Compound, Space group, Case, Functional, Remark, Result, measured
As4 Fe2 Hf3 Pd2, Pm, -, DFT-r2SCAN, -, "4s-projected electron count per As site in the occupied bands 1.5; arsenic 4s band centre (filled states only, Fermi level at zero) -12.19 eV; 4p-projected electron count per As site in the occupied bands 3.8; arsenic 4p band centre (filled states only, Fermi level at zero) -4.30 eV", -
Co1 Mg1 Zn2, I4/mmm, -, DFT-r2SCAN, -, shortest Mg–Co distance 2.63 angstrom; shortest Zn–Zn bond length 2.63 angstrom, -
Co3 S4, Fd-3m, -, DFT-r2SCAN, -, formation energy per atom -0.5 eV atom⁻¹, "formation enthalpy = -359 kJ/mol, or -0.5315 eV/atom (cubic, 298 K)"
Fe5Co4Ni, P4/mmm, -, DFT-r2SCAN, -, net magnetization 2.3 μ_B/atom, "Fe5Co4Ni (alloy, Im-3m): saturation moment per atom = 2.126 μB (300 K, VSM saturation at room temperature)"
Cu4 Se4 Zr1(001), I-42m, -, DFT-r2SCAN, -, γ_surf 0.6 J/m2, -
PdSe (001)/CaHBr (001) heterojunction, -, -, r2SCAN+rVV10 with HSE06 band edges, -, valence-band edge of the film above that of the substrate 2.30 eV; conduction-band edge of the film above that of the substrate -1.94 eV, -
pyrite CuTe2, -, -, DFT-r2SCAN, -, imaginary part of the interband dielectric function at 0.5 eV 68; imaginary part of the interband dielectric function at 0.75 eV 32; imaginary part of the interband dielectric function at 1 eV 14; imaginary part of the interband dielectric function at 1.25 eV 13; imaginary part of the interband dielectric function at 1.5 eV 15; imaginary part of the interband dielectric function at 2 eV 19, -
Sb1 Tm3, P42/n, -, r2SCAN+rVV10, -, resistivity–mean free path product along the worst axis 62.8 ×10⁻¹⁶ Ω m²; transport spin polarization -35 %, -
Be4 Cd3 Cu1 P16 Sn8, I-4, -, DFT-r2SCAN, -, formation energy per atom -0.2 eV atom⁻¹, -
Cd1 I4 Li2, I-42m, -, DFT-r2SCAN, -, hole conductivity effective mass (directional harmonic mean) 0.977 mₑ, -
NbSi2N4, P63/mmc, "double counting: following, bands: pbesol, kelvin: 600", PBEsol+DMFT at 600 K, -, "DMFT magnetic-ion character of the band-edge states (lesser of the two edge values, 0 if there is no gap or a broad band defines it) 0.00 %", -
As3 Ca2 Cu1 Zn2, P63/mmc, T/K = 300, DFT-r2SCAN, -, lattice thermal conductivity (κ_l) along [100] 4.7 W/m·K; b-axis lattice thermal conductivity 4.7 W/m·K; lattice thermal conductivity along the c axis 2.1 W/m·K, -
C10H4Cl2N4S4, P21/c, -, r2SCAN+rVV10 shifted to the HSE06 gap, -, long-wavelength limit of the optical refractive index n_∞ 2.29; high-frequency relative permittivity 5.23; long-wavelength Δn 1.141; 589 nm birefringence 4.292; direct absorption edge (α = 1 μm⁻¹) 2.10 eV; calculated onset–gap separation (E_onset − E_gap) 0.08 eV, -
Ba2 O4 V1, P21/c, "inner-shell 3d electrons of Ba atoms, reference: barium, in space group 229", DFT-r2SCAN, -, core-level binding energy shift due to initial-state effects -1.17 eV; screening contribution to ΔE_B 1.71 eV, -
As4 Ba3 Cu2(20-1), C2/m, "BaAs-terminated, with As beneath", r2SCAN+rVV10, -, γ_surf 0.8 J/m2, -
Pt3 Rb2 S4, Fmmm, -3% isotropic strain within the (001) plane, DFT (LDA), doubtful, hole conductivity effective mass (directional harmonic mean) 1.619 mₑ, -